{"formula": "GaAlPd2", "sg": "No. 123", "case": "1 + 1 superlattice", "xc": "r2SCAN", "volume [Å³ per atom]": 14.3}
{"formula": "stannite CdCu2SiTe4", "xc": "HSE06", "computed least direct gap [eV]": 1.32, "computed band gap with spin-orbit coupling [eV]": 1.07, "computed least direct gap with spin-orbit coupling [eV]": 1.10}
{"formula": "MnP-type CrAs", "measured": "volume = 15.57 Å³/atom (diffraction)", "xc": "AM05", "volume [Å³ per atom]": 13.7}
{"formula": "MnGe2SSe2", "sg": "No. 44", "xc": "MACE-MPA-0 (machine-learned potential)", "lowest optical phonon at the zone centre (negative if imaginary) [cm⁻¹]": -104.1}
{"formula": "VCr4CuSe8", "sg": "No. 216", "xc": "r2SCAN and HSE06", "static dielectric constant": 16.1}
{"formula": "Nb2O5 glass", "case": "Al dopant on a Nb site, mean over sites", "xc": "r2SCAN", "remark": "the same calculation in HSE06 failed its lab check; a learned potential made the glass", "transition level above valence band (0/-1) [eV]": 1.39, "transition level above valence band (-1/-2) [eV]": 0.46, "transition level above valence band (0/-2) [eV]": 0.93}
{"formula": "wurtzite-stannite MnCu2GeSe4", "xc": "r2SCAN", "electron density of states mass [m_e]": 0.18, "effective density of conduction states at 300 K [per cm³]": 2e+18, "distance to the next conduction band of its spin [eV]": 0.39, "hole mass [m_e]": 1.2, "hole density of states mass [m_e]": 1.5, "effective density of valence states at 300 K [per cm³]": 4.4e+19}
{"formula": "Mg4HgS5", "sg": "R3m", "xc": "r2SCAN", "energy above hull [meV/atom]": 38, "cohesive energy [eV/atom]": 3.56, "density [g/cm³]": 3.26, "formation energy with spin-orbit coupling [eV/atom]": -1.355}
{"formula": "In2Ti6CN", "sg": "No. 225", "xc": "PET-OMAD-S (machine-learned potential)", "bulk modulus [GPa]": 147}
{"formula": "AlIr2La2", "sg": "No. 15", "xc": "r2SCAN", "field gradient Vzz (La) [×10²¹ V/m²]": 13.9, "field gradient's asymmetry (La)": 0.97, "quadrupole coupling size (La) [MHz]": 69.1, "highest NQR line (La) [MHz]": 13.3, "field gradient Vzz (Al) [×10²¹ V/m²]": -2.12, "field gradient's asymmetry (Al)": 0.45}
{"formula": "MnMg3K4F12", "sg": "No. 229", "xc": "r2SCAN+U", "nearest neighbours (Mg–F) [Å]": 1.95, "nearest neighbours (Mn–F) [Å]": 2.09, "nearest neighbours (K–F) [Å]": 2.85}
{"formula": "SnInPt2", "sg": "No. 59", "xc": "r2SCAN", "remark": "metallic, and in good metals electrons carry most of the heat", "bulk over shear modulus": 3.40, "longitudinal sound speed [km/s]": 3.88, "transverse sound speed [km/s]": 1.78, "mean sound speed [km/s]": 2.01, "Debye temperature [K]": 219, "minimum lattice thermal conductivity [W/(m K)]": 0.56}
{"formula": "GaCu3Te4", "sg": "No. 121", "xc": "r2SCAN+rVV10", "bulk modulus [GPa]": 62}
{"formula": "Y2BaSe4", "sg": "No. 62", "case": "at 600 K", "xc": "r2SCAN+rVV10", "cubic forces at classical thermal displacements percent of harmonic": 26, "four phonon percent of heat carrying phonons scattering": 12, "tunnelling percent of conductivity": 20}
{"formula": "Ti2Pd2Ag", "sg": "P4/mbm", "case": "(100) surface, 7.4 Å film", "xc": "r2SCAN+D3(BJ)-ATM", "work function [eV]": 4.00}
{"formula": "NiCo3N", "sg": "No. 221", "xc": "r2SCAN", "unscreened plasma energy of free electrons [eV]": 3.49, "lowest plasmon [eV]": 12.86, "plasmonic quality −ε1/ε2 at 633 nm": 0.00, "sunlight absorbed by an opaque piece [%]": 45, "daylight through a 10 nm film [%]": 25, "mean interband ε2 from 800 to 2500 nm": 33}
{"formula": "C2H6N8O4", "sg": "P-1", "xc": "r2SCAN with spin–orbit coupling", "valence spin splitting [meV]": 0.00, "valence spin splitting coefficient α [eV Å]": 0.00, "conduction spin splitting [meV]": 0.00, "conduction spin splitting coefficient α [eV Å]": 0.00}
{"formula": "MnK2Te2", "sg": "No. 72", "xc": "r2SCAN+rVV10", "remark": "without LO-TO splitting", "highest zone-center phonon frequency [cm⁻¹]": 201}
{"formula": "Ga3CuAs2Te2 (100) surface", "sg": "No. 115", "case": "CuGaAsTe termination above Ga2AsTe and, on the other side, Ga2AsTe termination above CuGaAsTe", "xc": "r2SCAN+rVV10", "mean surface energy [J/m²]": 0.70, "mean tensile surface stress averaged over directions [N/m]": 1.0}
{"formula": "Sb2AsS2", "sg": "C2/m", "case": "(10-1) surface, ending in S over Sb, from the bulk band edges", "xc": "r2SCAN+rVV10", "surface electron affinity [eV]": 4.79}
{"formula": "NaFe2BiO6", "sg": "R3", "xc": "HSE06", "largest spin moment on one atom [μB]": 3.999}
{"formula": "Al2ZnO4 spinel", "case": "on the r2SCAN structure", "xc": "PBE0", "computed band gap [eV]": 6.72}
{"formula": "Ni3Se2(10-11)/PbZrO3(001)", "xc": "r2SCAN+rVV10 with HSE06 band edges", "remark": "this method failed a lab check: a barrier's change between two metals on one substrate", "electron barrier [eV]": 1.43, "hole barrier [eV]": 2.10}
{"formula": "SrP2", "sg": "P21/c", "case": "S on P's site, site 4e at 0.29 0.63 0.93, in the growth that favours it most", "xc": "r2SCAN with HSE06 band edges", "formation energy with Fermi level at valence band top (charge -1) [eV]": 3.04}